First-principles data

r²SCAN+U run on CaV₁.₂₅Al₀.₇₅O₄ in No. 62, random substitutional alloy finished: volume = 10.2 Å³/atom
DFT-r2SCAN run on hcp Ru in P63/mmc, -1.6% biaxial strain in the (0001) plane finished: volume = 13.2 Å³/atom; vs experiment: unstrained Ru (P63/mmc): volume 13.55 Å³/atom (diffraction)
DFT-r2SCAN run on V₄Mn₂C₅ in No. 12 finished: volume = 9.6 Å³/atom
DFT-HSE06 run on TlBiS₂ (thallium bismuth disulfide) in No. 14 finished: volume = 30.1 Å³/atom; vs experiment: TlBiS2 (R-3m): volume 26.59 Å³/atom (295 K, diffraction)
DFT-r2SCAN run on BiReO₄ in No. 63 finished: volume = 13.3 Å³/atom; vs experiment: volume 13.20 Å³/atom (diffraction)
DFT-r2SCAN run on Sc6AsSe3 in P21/m finished: volume = 21.5 Å³/atom
DFT-r2SCAN run on Na₃OsO₅ in No. 152 finished: volume = 13.0 Å³/atom
DFT-HSE06 run on Pd₂CuIn in No. 139 finished: volume = 15.4 Å³/atom
DFT-r2SCAN run on Rb₅AlO₄ in No. 14 finished: volume = 21.8 Å³/atom
DFT-r2SCAN run on Mg₄TiNbRh₄ in No. 65 finished: volume = 16.4 Å³/atom
r²SCAN+rVV10 run on tetragonal LaVO4 in I41/amd finished: volume = 15.1 Å³/atom; vs experiment: LaVO4 (P21/c): volume 13.90 Å³/atom (293 K, diffraction)
r²SCAN+U run on CuScTi4O10 in C2/m finished: volume = 12.4 Å³/atom
DFT-PBEsol run on Li₂Ga₂S₂TeSe in No. 5 finished: volume = 22.5 Å³/atom
DFT-r2SCAN run on CaGe₂P₂ in No. 105 finished: volume = 22.4 Å³/atom
DFT-HSE06 run on BaGeAs₂O₈ in No. 12, (001) in-plane biaxial strain of +0.5% finished: volume = 14.3 Å³/atom
DFT-r2SCAN run on YZnIn₂ in No. 123 finished: volume = 22.4 Å³/atom